Calculated properties

| Compound | Symmetry | Case | expt. | Method | Remark | Result |
|---|---|---|---|---|---|---|
| BaZrO₃(110) [Pm-3m]/Rb₂SnCl₆(110) [Fm-3m] heterojunction | - | - | - | r2SCAN+rVV10 with HSE06 band edges | - | valence offset (film less substrate) 1.16 eV; conduction offset (film less substrate) 2.07 eV |
| RbInPO₅H | P4₃2₁2 | - | - | HSE06 | - | calculated band gap 5.42 eV |
| Sr2FeF7 | P21/c | - | - | r2SCAN+U | - | mean Bader basin volume (Sr) 15.7 Å³; mean Bader basin volume (Fe) 7.5 Å³; mean Bader basin volume (F) 13.4 Å³ |
| RhCoSe₄ | P2/m | - | - | r2SCAN+rVV10 | - | elastic constant (C11) 69.3 GPa; elastic constant (C12) 38.4 GPa; elastic constant (C13) 41.3 GPa; elastic constant (C22) 135 GPa; elastic constant (C23) 88.4 GPa; elastic constant (C33) 131 GPa |
| Pd₆HfY (0001) | R-3m | - | - | the study of adsorption in HSE06+D4 (starting from r2SCAN's structures) | - | adsorption energy of O by HSE06+D4 0.57 eV |
| Si(111)–Pt₂Si interface, with Sb segregation | - | - | - | r2SCAN | - | interface energy 0.55 J/m² |
| Li₇N₄H₅ | Pna2₁ | - | - | r2SCAN shifted to the HSE06 gap | - | refractive index at long wavelengths 1.75; electronic permittivity 3.08; refractive index at 589 nm 1.79; birefringence at long wavelengths 0.025; birefringence at 589 nm 0.030; Abbe number 27 |
| InSiTe₃ | P-31m | +4.5% shear strain between [11-20] and [1-100] | - | HSE06+D3(BJ) | - | calculated smallest direct gap 1.176 eV; median energy of the optical transitions 4.006 eV |
| Al₅Zn₃Sr₂ | Ibam | - | - | r2SCAN | - | colour CIELAB (L*) 79; colour CIELAB (a*) 3; colour CIELAB (b*) -1; colour CIELAB (C*) 3 |
| fergusonite TaGdO₄ | C2/c | point defect Se_Ta, 1 in 4 | - | HSE06 | doubtful: it includes the strain energy of another functional's geometry | substitution energy 9.52 eV |
| Ga₅AgSe₄S₄ | P-42m | - | - | r2SCAN | - | bulk over shear modulus 2.04; longitudinal sound speed 3.89 km/s; transverse sound speed 2.12 km/s; mean sound speed 2.36 km/s; Debye temperature 245 K; minimum lattice thermal conductivity 0.55 W/(m K) |
| LiFe6Ge4 | R-3m | - | - | PBEsol+DMFT at 600 K with a fixed double counting | - | magnetic ions' share of the states at the poorer edge of the gap by DMFT, taken as 0 if there is no gap or a wide band sets it 0.00 %; mean lasting moment of the Fe atoms by DMFT 1.47 μB |
| NbBiO₄ | Cmc2₁ | +2% biaxial strain in the (001) plane, other dimensions held | NbBiO4 (Pnna): optical gap = 3.08 eV (at an unstated temperature, by diffuse reflectance, on a polycrystal) | r2SCAN | - | calculated band gap 2.70 eV |
| SrZn₂P₂(0001) [P-3m1] covered by Ni(111) [Fm-3m] | - | - | - | r2SCAN+rVV10 | this method failed a lab check: work of separation | work of separation 2.18 J/m² |
| TiMoReS6 | P3m1 | on the lattice of TiMoReSe6 | - | LAK | doubtful | density of states within about 0.2 eV of the Fermi level 0.351 states/eV per atom; spin polarisation near the Fermi level 40.76 %; largest spin moment on one atom 0.645 μB |
| Sn₄Cu₄Tm₃ | Immm | - | - | r2SCAN | - | mean interband ε2 from 800 to 2500 nm 21 |
| Au₃K₂RbSb₂ | R-3m | - | - | HSE06 | - | calculated least direct gap 1.48 eV; calculated band gap with spin-orbit coupling 1.16 eV; calculated least direct gap with spin-orbit coupling 1.16 eV |
| Mn₂Ca₃Si₃O₁₂ | I4₁/a | at 600 K | - | r2SCAN+U | - | lattice thermal conductivity within one 100 nm grain (a) 2.0 W/(m K); lattice thermal conductivity within one 100 nm grain (b) 2.0 W/(m K); lattice thermal conductivity within one 100 nm grain (c) 2.0 W/(m K) |
| Ga₄ZnAg₄ | I4/mmm | - | - | r2SCAN | - | absorption of a small sphere in water (400 to 700 nm) 7.7 μm²/μm³; absorption of a small sphere in water (700 to 1350 nm) 1.7 μm²/μm³ |
| CrCl₂ | Pnnm | - | - | r2SCAN+U | - | electron mass (along c) 1.3 m_e; electron mass (along a) 7.8 m_e; electron mass (along b) 9.3 m_e |
| GaPt | P6₃/mmc | on the lattice of PtSn | - | OFR2 | - | density of states within about 0.2 eV of the Fermi level 0.332 states/eV per atom; mean Fermi velocity 7.898 10⁵ m/s |
| Fe₂Ti₃Zr | P4/mmm | - | - | r2SCAN | - | magnetisation 0.048 T; spin polarisation at Fermi level -1 % |
| In₃Zn₂Ba₃ | Cmcm | - | - | r2SCAN | - | absorption of a small sphere in water (400 to 700 nm) 17 μm²/μm³; absorption of a small sphere in water (700 to 1350 nm) 6.4 μm²/μm³ |
| Tl₃SbS₄ | P-1 | - | - | r2SCAN+rVV10 | - | hole mass (at 23° from [101]) 0.59 m_e; hole mass (at 16° from [10−1]) 0.95 m_e; hole mass (at 6° from b) 3.8 m_e |
| K₇NbS₆O₂₄ | R-3 | - | - | r2SCAN | - | electrons per atom (filled shells, O 2p) 4.9; band centre from the valence band top (filled shells, O 2p) -2.59 eV |
| Hf₃O₃N₂ | Cm | valence-band holes | - | HSE06 + spin-orbit coupling | - | Seebeck coefficient at 600 K (doping 1e+18 per cm³) 742 μV/K; Seebeck coefficient at 600 K (doping 1e+19 per cm³) 544 μV/K; Seebeck coefficient at 600 K (doping 1e+20 per cm³) 347 μV/K; Seebeck coefficient at 600 K (doping 1e+21 per cm³) 162 μV/K |
| C₆H₅O₂N | P-1 | - | - | r2SCAN+rVV10 shifted to the HSE06 gap | - | refractive index at long wavelengths 1.78; electronic permittivity 3.18; refractive index at 589 nm 1.83; birefringence at long wavelengths 0.445; birefringence at 589 nm 0.490; Abbe number 23 |
| VSn₂F₆ | P-3m1 | - | - | r2SCAN+U | - | electron density of states mass 1.2 m_e; effective density of conduction states at 300 K 3.2e+19 per cm³; distance to the next conduction band of its spin 0.56 eV; distance to the next valence band of its spin 0.00 eV |
| AlAgZr₂ | Pmmm | - | - | HSE06 | - | calculated band gap 0.00 eV |
| orthorhombic perovskite PbBaO₃ | - | valence-band holes | - | r2SCAN + spin-orbit coupling | The undoped crystal's own electrons and holes change the coefficient by 10 μV/K or more up to 10¹⁸ per cm³ at 300 K, up to 10²⁰ at 600 K and up to 10²⁰ at 900 K, and the second set's often at heavier doping and lower temperature too. Those values, of which some even have their sign reversed, hang on the gap, and on giving electrons and holes the same relaxation time. r2SCAN usually makes a gap too narrow. HSE06 gives these bands a gap of 0.49 eV | Seebeck coefficient at 600 K (doping 1e+18 per cm³) -26 μV/K; Seebeck coefficient at 600 K (doping 1e+19 per cm³) 166 μV/K; Seebeck coefficient at 600 K (doping 1e+20 per cm³) 334 μV/K; Seebeck coefficient at 600 K (doping 1e+21 per cm³) 170 μV/K |
| orthorhombic SnCaO₃ | - | point defect V_Ca | - | r2SCAN with HSE06 band edges | further charges may be stable | emission width at 300 K (electron capture at charge -1) 0.63 eV |
| Sc₃MgY₃Se₈ | R-3m | - | - | r2SCAN | - | resistivity times mean free path along worst axis 24.4 ×10⁻¹⁶ Ω m² |